Calculated properties

r²SCAN+rVV10 predicts that sodium hexafluorobismuthate [R-3, rhombohedral] has a volume of 14.7 Å³/atom. Measurements on it find a volume of 16.36 Å³/atom (diffraction). DFT (PBE) predicts that RbCrCl3 [C2/c] has a volume of 28.4 Å³/atom. r2SCAN meta-GGA gives Pd2 Pt1 Tl1 [I4/mmm, tetragonal] a volume of 16.6 Å³/atom. DFT (PBE) predicts that ScPd2Ga [Fm-3m] has a volume of 16.3 Å³/atom. In the lab, ScPd2Ga (Fm-3m) shows a volume of 15.97 Å³/atom (diffraction). rev-vdW-DF2 predicts that Al1 Ba1 H1 Si1 [P3m1, trigonal] has a volume of 21.0 Å³/atom. r2SCAN meta-GGA predicts that LuZrPd2 [Fm-3m] has a volume of 19.3 Å³/atom. HSE06 hybrid DFT gives Ca1 Fe1 O2 [I41/amd, tetragonal] a volume of 12.0 Å³/atom. Measurements on Ca1 Fe1 O2 (P4/mmm) find a volume of 12.69 Å³/atom (diffraction). r²SCAN+U gives F6 Fe1 Ru1 [R-3, rhombohedral] a volume of 12.4 Å³/atom. DFT (PBEsol) gives δ-Al3Ni2 [P-3m1] (+2% uniaxial strain along [0001]) a volume of 13.7 Å³/atom. GFN1-xTB (tight binding) gives 3C-carborundum [F-43m, cubic] (under biaxial strain of +2% in the (110) plane) a volume of 11.6 Å³/atom. When unstrained SiC (F-43m) is measured, the volume is 10.35 Å³/atom (diffraction). r2SCAN meta-GGA predicts that KRhO3 [Pm-3m] has a volume of 12.0 Å³/atom. PET-OMat-S (machine-learned potential) predicts that AlB2-type magnesium diboride has a volume of 9.6 Å³/atom. Measurements on it find a volume of 9.68 Å³/atom (diffraction).